First-principles data

## trigonal lithium hexafluoromolybdate(IV) (space group P312)
GGA-PBEsol results
volume: 11.2 Å³ per atom
experiment: Li2MoF6 (P42/mnm): volume 11.21 Å³/atom (diffraction)

## hexagonal Ni₂ZrSb (space group P6₃/mmc)
PBEsol + SOC results
phonon energy below which half of the resistivity at 77 K lies: 13 meV

## orthorhombic RbK₂InAs₂ (space group Cmce)
r²SCAN+rVV10 results
volume: 31.9 Å³ per atom

## triclinic C₁₄H₁₁N₃O₂S (space group P1̄)
r²SCAN+rVV10 results
formation energy: -0.03 eV per atom

## GaAlAs2 (space group P3m1)
optPBE-vdW results
volume: 23.9 Å³ per atom

## tetragonal InSnMoO₆ (space group P4₂nm), for T = 300 K
r²SCAN+U results
lattice thermal conductivity within one 100 nm grain (a): 9.3 W/(m K)
lattice thermal conductivity within one 100 nm grain (b): 9.3 W/(m K)
lattice thermal conductivity within one 100 nm grain (c): 9.6 W/(m K)

## monoclinic Pd₃RuTe₆ (space group Cm)
r²SCAN results
density of states within about 0.2 eV of the Fermi level: 0.508 states/eV per atom

## NaCa2TiCl8 (space group P2/m)
r²SCAN+U+rVV10 results
energy above hull: 31 meV/atom
density: 2.37 g/cm³

## trigonal Hg₂Be₄S₃Se₃ (space group P3m1)
GGA-PBEsol results
mean electron effective mass: 0.20 electron masses

## monoclinic SrFe₄Am₃O₁₂ (space group Pm)
HSE results
calculated least direct gap: 0.68 eV

## tetragonal AgCd₂InS₄ (space group I4̄2m), hole carriers
PBEsol on HSE06 bands + SOC results
conductivity mass at 300 K (a): 1.2 m_e
conductivity mass at 300 K (c): 0.72 m_e

## Ba2CaMgAl2F14 (space group C2/c), (310) surface, ending in half a plane of F over 3 F, half a plane of F and 2 F
r²SCAN results
surface energy: 0.48 J/m²

## monoclinic HfTeO₅ (space group C2/c)
HSE results
calculated least direct gap: 4.07 eV
calculated band gap with spin-orbit coupling: 3.90 eV
calculated least direct gap with spin-orbit coupling: 4.08 eV

## triclinic Ac₂FeIrO₈ (space group P1̄)
r²SCAN+U results
energy above hull: 173 meV/atom
density: 8.34 g/cm³
formation energy with spin-orbit coupling: -2.121 eV/atom

## trigonal Cs₁₄Rb₄O₇ (space group P3̄)
r²SCAN results
net magnetic moment: 0.00 μB per atom

## cubic Ru₇Ni (space group Fm3̄m)
GGA-PBEsol results
calculated band gap: 0.00 eV